Simulation summary

r2SCAN+rVV10 predicts that K2Na3TlCl6 (space group C2/m) has a Na–Cl nearest-neighbor distance of 2.80 Å, a K–Cl nearest-neighbor distance of 3.08 Å and a Tl–Cl nearest-neighbor distance of 3.12 Å.
HSE predicts that the (100) surface of AgCd2AlSe4 (space group I-42m) (15.0 Å film) has a VBM depth below vacuum of 6.51 eV.
r²SCAN predicts that trigonal BrCa<sub>2</sub>H<sub>3</sub> (space group P-3m1, #164) has a calculated E<sub>g</sub> of 2.10 eV.
HSE gives the H<sub>i</sub> defect in monoclinic As<sub>2</sub>Cd<sub>3</sub>O<sub>8</sub> (space group P2<sub>1</sub>/c, #14) a donor level (0/+1) above E<sub>v</sub> of 3.47 eV and a donor ionization energy (0/+1) of 0.04 eV.
r²SCAN gives tetragonal CrO<sub>4</sub>V<sub>2</sub> (space group I4<sub>1</sub>/amd, #141) a maximum local moment m<sub>max</sub> of 2.95 μB, a saturation magnetisation μ_0M_s of 1.28 T, a spin polarization ratio at the Fermi energy (absolute value) of 100 % and an energy change from FM to the most stable non-FM ordering of 10 meV per magnetic atom.
r²SCAN predicts that orthorhombic CoMo<sub>2</sub>Ni (space group Pmm2, #25) has a site-averaged Co spin moment m<sub>s</sub> in atom-centred spheres of 1.27 μB.
r2SCAN+U predicts that triclinic F<sub>6</sub>KPuTl<sub>2</sub> (space group P-1, #2) has a Pu–F nearest-neighbor distance of 2.26 Å, a K–F nearest-neighbor distance of 2.59 Å and a Tl–F nearest-neighbor distance of 2.69 Å.
DFT-LDA gives tetragonal Mn<sub>2</sub>P (space group P4/nmm, #129) (using the Mn<sub>2</sub>As cell parameters) a magnetic moment of 1.85 μB/atom.
PET-OMat-S (machine-learned potential) predicts that orthorhombic MoNbO<sub>8</sub>Ti<sub>2</sub> (space group C222, #21) (biaxially strained by -4.5% in the (001) plane) has an E(ε) − E(0) of 26.86 meV atom⁻¹ and an average in-plane normal stress (+ tensile, − compressive) of -7.418 GPa.
HSE03 gives trigonal Ru<sub>3</sub>Ta<sub>4</sub>W<sub>2</sub> (space group P-3m1, #164) a calculated E<sub>g</sub> of 0.00 eV.
r2SCAN with HSE06's shift predicts that amorphous Sb51Te49 (remark: a learned potential made the glass) has a refractive index (1550 nm) of 5.429.
an optimally tuned hybrid with spin-orbit coupling predicts that tetragonal Ba<sub>3</sub>ClInS<sub>4</sub> (space group I4/mcm, #140) (at the r2SCAN+rVV10 geometry) has a calculated E<sub>g</sub> of 4.55 eV.
r2SCAN+U predicts that CoAlO3 (space group R-3) has a constant-volume specific heat (Cv, 298 K) of 0.596 J/g·K.
r²SCAN gives tetragonal GdNaOSe (space group I-4m2, #119) an EFG tensor eigenvalue V<sub>zz</sub> for Na of 0.33 ×10²¹ V/m², a η of the EFG at Na of 0.47, an unsigned quadrupole coupling constant (QCC) of Na of 0.833 MHz, a max. NQR freq. (Na) of 0.431 MHz, an EFG tensor eigenvalue V<sub>zz</sub> for Gd of -16.3 ×10²¹ V/m² and a η of the EFG at Gd of 0.31.
GGA-PBEsol predicts that trigonal AlGaP<sub>3</sub>Tl (space group P3m1, #156) has a m<sub>h</sub>* (harmonic average over directions) of 0.146 mₑ, an isotropic shear modulus μ (Hill approximation) of 39.49 GPa, a modulus of elasticity (Hill average) of 100.5 GPa, an elastic tensor component C<sub>11</sub> of 131.9 GPa and an elastic tensor component C<sub>12</sub> of 45.96 GPa.
r2SCAN+rVV10 predicts that a monoclinic Sb<sub>2</sub>Se<sub>3</sub>(11-2) slab (space group P2<sub>1</sub>/c, #14) (Se-terminated, with Se (out of SbSe), half a layer of Se, Sb (out of SbSe) and Sb beneath, from the bulk band edges) has a VBM depth below vacuum of 5.74 eV. When Sb2Se3 (orthorhombic, Pbnm setting, Pnma) is measured, the surface ionisation energy is 5.13 eV ((100) face, XPS valence band edge and secondary electron cut-off).
r²SCAN gives orthorhombic B<sub>6</sub>IrY<sub>2</sub> (space group Pbam, #55) an intraband plasma frequency of 2.47 eV, an RMS Fermi velocity of 3.04 ×10⁵ m/s, a bulk resistivity × electron mean free path of 28.1 ×10⁻¹⁶ Ω m², a minimum plasma frequency of 1.90 eV, a maximum plasma frequency of 2.99 eV and a figure of merit ρλ along the optimal transport axis of 20.6 ×10⁻¹⁶ Ω m².
r2SCAN+rVV10 gives InGeF5 (space group C2/m) an incompressibility of 35 GPa.
r²SCAN predicts that monoclinic AlO<sub>4</sub>P (space group P2<sub>1</sub>, #4) has a shear modulus of 20.4 GPa, an E-modulus of 43.8 GPa, a negative ratio of transverse to axial strain of 0.07, a density of 2.20 g/cm^3, a bulk modulus B of 15.8 GPa and a universal anisotropic index of 1.1. In the lab, AlO4P (berlinite, P3121) shows a shear modulus of 33 GPa (single crystal, 298 K, isotropic average), a density of 2.64 g/cm³ and a bulk modulus of 36 GPa (single crystal, isothermal, pressure derivative assumed 4, static compression). In the lab, AlO4P (α-quartz type, P3121) shows a Poisson's ratio of 0.09 (298 K, Hill average from single-crystal constants, ultrasonic pulse).
r²SCAN predicts that the (001) surface of UAsTe (space group I4/mmm) (ending in Te over U) has a surface formation energy of 0.26 J m-2.
r2SCAN+rVV10 gives tetragonal ordered Sr<sub>0.5</sub>Ca<sub>0.5</sub>B<sub>2</sub>C<sub>2</sub> (space group I422, #97) a calculated E<sub>g</sub> of 0.61 eV.
r2SCAN+D3(BJ)-ATM predicts that a neutral H interstitial in CaSc2Zr3N6 (space group P-1) (36-atom cell, from the pure elements) (remark: doubtful: it includes the strain energy of another functional's geometry) has a formation energy E<sub>f</sub> of 1.04 eV.
r²SCAN predicts that rhombohedral BiO<sub>6</sub>SbZn<sub>2</sub> (space group R3, #146) (remark: signs depend on the cell's orientation) has a lattice-mediated part of the Pockels coefficient r<sub>33</sub> of -22.3 pm/V, a lattice-mediated part of the Pockels coefficient r<sub>51</sub> of -1.34 pm/V, a lattice-mediated part of the Pockels coefficient r<sub>11</sub> of -0.35 pm/V, a lattice-mediated part of the Pockels coefficient r<sub>22</sub> of -0.24 pm/V, a lattice-mediated part of the Pockels coefficient r<sub>41</sub> of -0.09 pm/V and a lattice-mediated part of the Pockels coefficient r<sub>13</sub> of 0.25 pm/V.
r²SCAN gives tetragonal NiZn<sub>4</sub> (space group I4/m, #87) a real permittivity ε′ at 633 nm of -7.4 and an absorptive part ε<sub>2</sub> of the complex permittivity for 633 nm light of 27.
HSE predicts that monoclinic Al<sub>2</sub>O<sub>3</sub> (space group P2<sub>1</sub>/c, #14) has a calculated E<sub>g</sub> of 6.23 eV. When Al2O3 (phase not stated) is measured, the band gap is 8.7 eV (approximate value).
r²SCAN predicts that PrPdIn2 (space group I4mm) has a resistivity–mean free path product along the worst axis of 66.4 ×10⁻¹⁶ Ω m².
r²SCAN gives hexagonal Co<sub>3</sub>Sc<sub>2</sub>V (space group P6<sub>3</sub>/mmc, #194) an average interband contribution to Im(ε) in the 800–2500 nm range of 42.
MACE-MPA-0 (machine-learned potential) predicts that rhombohedral Hf<sub>2</sub>Mg<sub>2</sub>Pt<sub>3</sub> (space group R-3m, #166) has a wavenumber of the lowest-lying optical phonon at the Brillouin zone centre (negative if imaginary) of 67.63 cm^-1.
r²SCAN predicts that the V<sub>O</sub><sup>×</sup> defect in cubic Cu<sub>6</sub>GaO<sub>8</sub> (space group Fm-3m, #225) has a change in total supercell magnetisation on introducing a vacancy of -0.07 μB.
r²SCAN gives SrMnNb2N4 (space group Cmcm) an intraband plasma frequency of 1.09 eV, an RMS Fermi velocity of 2.60 ×10⁵ m/s, a bulk resistivity × electron mean free path of 126 ×10⁻¹⁶ Ω m², a minimum plasma frequency of 0.44 eV, a maximum plasma frequency of 1.73 eV and a figure of merit ρλ along the optimal transport axis of 55.8 ×10⁻¹⁶ Ω m².
r²SCAN gives orthorhombic La<sub>3</sub>NiSi<sub>2</sub> (space group Pnma, #62) a distance to the convex hull of 0.0 meV atom⁻¹, an energy of cohesion of 5.00 eV per atom and a density of 5.73 g/cm^3.
r²SCAN gives cubic AgCaInY (space group F-43m, #216) an occupation n_5p per In atom of 3.1 and an occupied In 5p band centre relative to E<sub>F</sub> of -1.46 eV.